Computed values

formula; space group; system; method; remark; result; experimental value
zinc-blende copper(I) chloride; -; r2SCAN-optimized structure; HSE06 with spin-orbit coupling; -; computed direct band gap 2.35 eV; band gap 3.4 eV (zincblende)
EuB2C2; I4/mcm; -; hybrid DFT (HSE06); -; computed direct band gap 0.42 eV; -
potassium tetraselenotungstate; Pnma; -; hybrid DFT (HSE06); -; computed direct band gap 1.82 eV; -
PdSr4O6; R-3c; -; hybrid DFT (HSE06); -; "computed direct band gap 3.32 eV; computed band-gap energy (incl. SOC) 3.32 eV"; -
YbB4O7; Pmn2_1; -; hybrid DFT (HSE06); -; "computed direct band gap 4.94 eV; computed band-gap energy (incl. SOC) 4.28 eV; computed smallest direct gap including spin–orbit coupling (SOC) 4.28 eV"; -
Be2MgO3; R3m; -; hybrid DFT (HSE06); -; "computed direct band gap 6.47 eV; D_calc 3.13 g/cm3; E_hull (compound itself excluded from the hull) 197 meV atom⁻¹"; -
InSbSe3; Pnma; -; HSE06+D3; -; "computed direct band gap 1.69 eV; D_calc 6.16 g/cm3; E_hull (compound itself excluded from the hull) -12 meV atom⁻¹"; "band gap 0.92 eV (optical measurement); InSbSe3 (α, orthorhombic): density 6.07 g/cm³"
In2Ba3O4S2; I4/mmm; -; hybrid DFT (HSE06); -; "computed direct band gap 1.29 eV; computed band-gap energy (incl. SOC) 1.23 eV"; -
Pr4O3I4; Pmm2; -; hybrid DFT (HSE06); 4f levels left out; "computed direct band gap 1.66 eV; computed band-gap energy (incl. SOC) 1.27 eV; computed smallest direct gap including spin–orbit coupling (SOC) 1.61 eV"; -
LiRb2SbCl6; Fm-3m; -; hybrid DFT (HSE06); -; "computed direct band gap 4.19 eV; computed band-gap energy (incl. SOC) 3.51 eV"; -
CuGaAlF7; P-1; -; hybrid DFT (HSE06); -; "computed direct band gap 3.59 eV; computed band-gap energy (incl. SOC) 3.57 eV"; -
beta-strontium orthosilicate; -; -; GW (G0W0 from r2SCAN); -; "computed direct band gap 7.53 eV; Z(VBM) 0.79; quasiparticle renormalization factor Z at the CBM 0.86; computed band-gap energy (incl. SOC) 7.50 eV; computed smallest direct gap including spin–orbit coupling (SOC) 7.53 eV"; -
YSmS2Br2; Pmm2; -; r2SCAN+rVV10; 4f levels left out; computed direct band gap 3.13 eV; -
LiNaGe4O9; Pca2_1; -; DFT (r2SCAN); -; computed direct band gap 3.62 eV; -
WMoS4; R-3m; -; hybrid DFT (HSE06); -; computed direct band gap 1.86 eV; Mo0.5W0.5S2 (alloy, P63/mmc): smallest direct gap 1.86 eV (300 K, A exciton transition energy, exciton binding not added)
ZnCaCs2As2; Ibam; -; hybrid DFT (HSE06); -; "computed direct band gap 1.93 eV; computed band-gap energy (incl. SOC) 1.61 eV"; -
Y2PtZrO6; Cm; -; hybrid DFT (HSE06); -; "computed direct band gap 3.42 eV; computed band-gap energy (incl. SOC) 3.08 eV"; -
LaMn2CmO6; Pmc2_1; -; r2SCAN+U; -; "computed direct band gap 0.17 eV; computed band-gap energy (incl. SOC) 0.14 eV"; -
ThHgTl2Br6; R3; -; r2SCAN+rVV10; -; "computed direct band gap 3.69 eV; computed band-gap energy (incl. SOC) 3.25 eV"; -
orthorhombic calcium metatantalate; -; -; hybrid DFT (HSE06); -; computed direct band gap 5.15 eV; -
ZnLi2F4; P4_122; -; hybrid DFT (HSE06); -; computed direct band gap 7.74 eV; -
CuRb2F6; I4/mmm; -; hybrid DFT (HSE06); -; computed direct band gap 2.07 eV; -
Bi4Na12O11; Cm; -; hybrid DFT (HSE06); -; computed direct band gap 1.83 eV; -
LaAuO2; Immm; -; hybrid DFT (HSE06); -; "computed direct band gap 2.01 eV; computed band-gap energy (incl. SOC) 1.79 eV; computed smallest direct gap including spin–orbit coupling (SOC) 1.82 eV"; -